T′-La<sub>2</sub>PdO<sub>4</sub> in No. 139; r2SCAN; bulk modulus: 134 GPa
In<sub>2</sub>Se<sub>3</sub> (indium(III) selenide) in No. 164; r2SCAN+rVV10; bulk modulus: 30 GPa [measured: In2Se3 (beta' (monoclinic, layered), C2/m): bulk modulus = 41.7 GPa (powder, synchrotron XRD in diamond anvil cell)]